First-principles data

## Al2O3 (space group P63/mmc)
DFT-LDA results
volume per atom: 8.8 Å³ per atom
measured: Al2O3 (R-3c): volume 8.47 Å³/atom (300 K, diffraction)

## trigonal Sb4PSe7 (space group P-3m1)
rev-vdW-DF2 results
volume per atom: 25.8 Å³ per atom

## stannite-type CZTSe, under biaxial strain of -1% in the (110) plane
r2SCAN meta-GGA results
volume per atom: 22.8 Å³ per atom
measured: unstrained Cu2ZnSnSe4 (I-42m): volume 22.93 Å³/atom (diffraction)

## rhombohedral MgAl3Ge3 (space group R-3)
r2SCAN meta-GGA results
volume per atom: 20.9 Å³ per atom

## tetragonal TiNbMoAl5 (space group P4/mmm)
DFT (PBEsol) results
volume per atom: 15.6 Å³ per atom

## cubic BaZrO3 (space group Pm-3m), no spin
r2SCAN meta-GGA results
volume per atom: 14.9 Å³ per atom
measured: BaZrO3 (Pm-3m): volume 14.73 Å³/atom (diffraction)

## tetragonal Au4GaGe (space group P4/mmm)
r2SCAN meta-GGA results
volume per atom: 19.0 Å³ per atom

## trigonal Sc3Ru2Zn (space group P-3m1)
r2SCAN meta-GGA results
volume per atom: 16.9 Å³ per atom